We ran DFT-r2SCAN on BaAl2 (P6/mmm) and found that its total magnetic moment per atom is 0.00 μB per atom. We ran DFT-r2SCAN on NiSi₃P₄ (I4̄2m) (+2% biaxial strain in the (001) plane, other dimensions held) and found that its average nearest-neighbor distance ⟨dNN⟩ is 2.222 Å, its shortest bond length from Ni to its first coordination sphere is 2.175 Å and its distance from Ni to its farthest first-shell neighbor is 2.175 Å. We ran WC on zinc-blende cadmium sulfide (+1.2% biaxial strain in the (001) plane) and found that its atomic volume is 24.9 A^3/atom. In the lab, unstrained CdS (F-43m) shows a volume of 24.81 Å³/atom (diffraction). We ran r2SCAN+rVV10 on Sr₃Al₂P₄ (C2/c) and found that its atomic volume is 24.7 A^3/atom. When BaLa₂ZrO₆ (R3̄) is calculated with DFT-HSE06, the theoretical Eg^dir is 5.48 eV. When chromium selenide bromide (CrSeBr) (I4₁md) is calculated with DFT-PBE, the maximum on-site magnetic moment is 2.88 Bohr magnetons, the μ0M is 0.49 T and the energetic preference for ferromagnetism over the lowest-lying alternative ordering is 37 meV per magnetic atom. We ran PBEsol with the coupling to phonons on Ti₃Ta₂Mo₂Zn (P4/mmm) and found that its linear specific heat coefficient is 50.07 mJ/(mol K²). We ran optB86b-vdW on K₂P₂S₆ (Immm) and found that its atomic volume is 25.2 A^3/atom. We ran r2SCAN+U on MnFeF8 (C2/m) and found that its mass density is 3.62 g/cm3 and its energy above the lowest-energy combination of other phases is 28 meV atom⁻¹. When Y₂AgGa₃ (P3m1) is calculated with DFT-r2SCAN, the shear modulus is 51 GPa and the Young's modulus (Y) is 126 GPa. When VCoB (Pnma) is calculated with DFT-PBE, the total magnetic moment per atom is 0.00 μB per atom. When LiOH·H2O (Cmc21) is calculated with DFT-HSE06, the theoretical Eg^dir is 6.76 eV. We ran DFT-HSE06 on BaGaSbO (Pmn2₁) and found that its theoretical electronic band gap is 1.52 eV. We ran r2SCAN+SOC on a (0001) slab of Mg₃Sn (P6₃/mmc) (10.3 Å film) and found that its theoretical electronic band gap is 0.00 eV. When defect chalcopyrite HgAl2Se4 (I-4) is calculated with PET-OMAD-S (machine-learned potential) (remark: without LO-TO splitting), the highest Γ-point phonon frequency is 370 cm^-1. We ran DFT-HSE06 on NbSe₂Br₂ (C2/m) and found that its theoretical electronic band gap is 1.90 eV. We ran DFT-HSE06 on K2PtS2 (Immm) and found that its theoretical Eg^dir is 3.09 eV. We ran DFT-r2SCAN on ScNiGe (Pnma) and found that its total magnetic moment per atom is 0.00 μB per atom. We ran r2SCAN+rVV10 with independent particles and HSE06's gap, at long wavelengths on Na₄Si₅O₁₂ (Ima2) (gap: HSE06, wavelength: 250, thickness: 500) and found that its independent-particle refractive index in the long-wavelength limit is 1.49 and its long-wavelength birefringence in the independent-particle approximation is 0.008. We ran DFT-r2SCAN on V₃Mn₆AlSi₂ (Immm) and found that its mass density is 5.86 g/cm3, its energy above the lowest-energy combination of other phases is 32 meV atom⁻¹, its cohesive energy (E_coh) is 4.22 eV atom⁻¹ and its electronic DOS g(EF) is 0.35 per eV per atom. We ran PBEsol on HSE06 bands + SOC on B₂NP (P3m1) (+3.6% shear strain between [11-20] and [1-100]) and found that its directionally averaged hole mobility at 300 K is 547.3 cm2/V·s. When AgAuI₂ (I4/mcm) is calculated with DFT-PBEsol, the density of states within about 0.2 eV of the Fermi energy is 0.607 states/eV per atom. We ran PET-OMat-S (machine-learned potential) on B1 strontium sulfide (at 8 GPa) and found that its lattice thermal conductivity at 300 K, averaged over x, y and z is 26.50 W/(m K) and its κl,avg (300 K, no isotope scattering) is 26.98 W/(m K). When beryllium fluoride (BeF₂) (C2/c) is calculated with DFT-r2SCAN, the B0 is 19 GPa. Experiment gives BeF2 (amorphous) a bulk modulus of 19 GPa (adiabatic).